{"formula": "Al₂BaLiSi₂", "sg": "P-3m1", "xc": "DFT (r2SCAN)", "G-modulus [GPa]": 20, "Young modulus [GPa]": 54}
{"formula": "MnCr", "sg": "Pm-3m", "xc": "DFT (r2SCAN)", "G-modulus [GPa]": 62.1, "Young modulus [GPa]": 149}
{"formula": "Nb₂Si", "sg": "I4/mcm", "xc": "DFT (r2SCAN)", "G-modulus [GPa]": 108, "Young modulus [GPa]": 274}
{"formula": "KNi2AlO6", "sg": "C2/m", "xc": "r²SCAN+rVV10", "G-modulus [GPa]": 42.9, "Young modulus [GPa]": 109}
{"formula": "KCo4Be2As2", "sg": "P4/mmm", "xc": "DFT (r2SCAN)", "G-modulus [GPa]": 42, "Young modulus [GPa]": 103}
{"formula": "ScRu2Si2", "sg": "Pbcm", "xc": "DFT (r2SCAN)", "G-modulus [GPa]": 103, "Young modulus [GPa]": 264}
{"formula": "GdZnGe", "sg": "P63/mmc", "xc": "DFT (r2SCAN)", "G-modulus [GPa]": 60, "Young modulus [GPa]": 145}
{"formula": "EuRh3C", "sg": "Pm-3m", "xc": "DFT (r2SCAN)", "G-modulus [GPa]": 67, "Young modulus [GPa]": 180}
{"formula": "Tl₂PoSe₄", "sg": "I-42d", "xc": "r²SCAN+rVV10", "G-modulus [GPa]": 7.1, "Young modulus [GPa]": 19.6}
{"formula": "Al₂Pd₅Y", "sg": "I4/mmm", "xc": "DFT (r2SCAN)", "G-modulus [GPa]": 63.8, "Young modulus [GPa]": 167}
{"formula": "Rh₄NaCsAs₄", "sg": "P4/mmm", "xc": "DFT (r2SCAN)", "G-modulus [GPa]": 19, "Young modulus [GPa]": 50}
{"formula": "TaV3P4", "sg": "P-3m1", "xc": "DFT (r2SCAN)", "G-modulus [GPa]": 116, "Young modulus [GPa]": 287}
{"formula": "PtAs2", "sg": "Pa-3", "xc": "DFT (r2SCAN)", "G-modulus [GPa]": 99.3, "Young modulus [GPa]": 245}
{"formula": "HgLi₂Cl₄", "sg": "I-42m", "xc": "r²SCAN+rVV10", "G-modulus [GPa]": 4.9, "Young modulus [GPa]": 13.3}
{"formula": "MnVB", "sg": "P-62m", "xc": "DFT-PBE", "G-modulus [GPa]": 199.7, "Young modulus [GPa]": 485}
{"formula": "TiNiSb", "sg": "F-43m", "xc": "DFT (r2SCAN)", "G-modulus [GPa]": 66, "Young modulus [GPa]": 170}
{"formula": "Ru₂EuP₂", "sg": "I4/mmm", "xc": "DFT-PBE", "G-modulus [GPa]": 58.6, "Young modulus [GPa]": 140}
{"formula": "CoSr₂O₂Br₂", "sg": "I4/mmm", "xc": "r²SCAN+rVV10", "G-modulus [GPa]": 34, "Young modulus [GPa]": 83}
{"formula": "BeRbP", "sg": "C2/m", "xc": "r²SCAN+rVV10", "G-modulus [GPa]": 17, "Young modulus [GPa]": 42}
{"formula": "BaB₆", "sg": "Pm-3m", "xc": "DFT-PBE", "G-modulus [GPa]": 131, "Young modulus [GPa]": 301, "lab value": "Young's modulus = 385 GPa (CaB6 type)"}
{"formula": "FeSc₃C₄", "sg": "Immm", "xc": "DFT-PBE", "G-modulus [GPa]": 122, "Young modulus [GPa]": 298}
{"formula": "LiNbF6", "sg": "P42/m", "xc": "DFT (r2SCAN)", "G-modulus [GPa]": 4, "Young modulus [GPa]": 11}
{"formula": "β-CrPO4", "sg": "Cmcm", "xc": "r²SCAN+U", "G-modulus [GPa]": 88, "Young modulus [GPa]": 217}
{"formula": "Sr4Bi2O", "sg": "I4/mmm", "xc": "DFT (r2SCAN)", "G-modulus [GPa]": 28.6, "Young modulus [GPa]": 70}
{"formula": "LiHoO2", "sg": "P21/c", "xc": "r²SCAN+rVV10", "G-modulus [GPa]": 52, "Young modulus [GPa]": 136}
{"formula": "NiLuAs", "sg": "P6₃/mmc", "xc": "DFT (r2SCAN)", "G-modulus [GPa]": 55, "Young modulus [GPa]": 143}
{"formula": "TiScSiP", "sg": "Cmcm", "xc": "DFT (r2SCAN)", "G-modulus [GPa]": 75, "Young modulus [GPa]": 186}
{"formula": "Ni₄LaSi", "sg": "Cmmm", "xc": "DFT (r2SCAN)", "G-modulus [GPa]": 58, "Young modulus [GPa]": 154}
{"formula": "Ga₃Mn₂", "sg": "P4/m", "xc": "DFT (r2SCAN)", "G-modulus [GPa]": 57, "Young modulus [GPa]": 141}
{"formula": "RhAsS", "sg": "Pmn2₁", "xc": "DFT (r2SCAN)", "G-modulus [GPa]": 88, "Young modulus [GPa]": 221}
{"formula": "NiO", "sg": "P4₂/mmc", "xc": "DFT-PBE", "G-modulus [GPa]": 55, "Young modulus [GPa]": 151, "lab value": "NiO (Fm-3m): shear modulus = 84 GPa (298 K, fully dense), Young's modulus = 231.9 GPa (single crystal, 298 K)"}
{"formula": "Cu₃CaGe₄O₁₂", "sg": "Im-3", "xc": "DFT (r2SCAN)", "G-modulus [GPa]": 140, "Young modulus [GPa]": 350}